Calculated properties

1. CrB-type niobium monoboride: r2SCAN+D4 a-axis lattice constant 3.290 Å, b lattice parameter 8.718 Å, c 3.162 Å [experimental value: a = 3.297, b = 8.722, c = 3.165 Å (on the paper's own axes)]
2. orthorhombic trilithium hexafluoroferrate: r2SCAN+U valence band edge splitting ΔE<sub>v</sub> between spin channels 0.74 eV, E<sub>CBM</sub>(opposite spin) − E<sub>CBM</sub> 3.93 eV
3. cerium disilicide (I4<sub>1</sub>/amd, no. 141): r2SCAN modulus of rigidity 37.7 GPa, Young's modulus 97.8 GPa, Poisson's ratio ν 0.30, density 5.34 g/cm3, inverse volume compressibility 77.0 GPa, A<sub>U</sub> 0.50 [experimental value: density = 5.31 g/cm³ (tetragonal, 298 K)]
4. a-Si-Ca-B-O-N (cation ratio Si:Ca:B = 62:26:12, N/(N+O) = 0.41): r2SCAN+rVV10 (remark: a learned potential made the glass) mean nearest-neighbour bond distance 1.934 Å, energy of formation ΔE<sub>f</sub> -2.236 eV/atom
5. yttrium palladium rhodium germanide (YPdRhGe<sub>2</sub>) (I-4m2, no. 119): LDA V/N 17 Å^3/atom
6. TaCo4 (I4/m): SOGGA11 (remark: doubtful: it relaxed to a cell whose proportions differ from the given one's by over 8%) V/N 12 Å^3/atom
7. (100)-oriented intermetallic Ru<sub>2</sub>CoNiAl<sub>4</sub> surface (I4/mmm, no. 139), 10.4 Å thick: TM (remark: doubtful: it includes the strain energy of another functional's geometry) surface formation energy 2.6 J m-2
8. barium neodymium iron oxide (Ba<sub>2</sub>Nd<sub>2</sub>Fe<sub>4</sub>O<sub>11</sub>) (Cmmm, no. 65): r2SCAN+U V<sub>zz</sub> at the Ba nucleus 7.45 ×10²¹ V/m², η of the EFG at Ba 0.83, size of the Ba NMR quadrupolar coupling C<sub>Q</sub> 42.5 MHz, maximum barium nuclear quadrupole resonance (NQR) frequency 23.6 MHz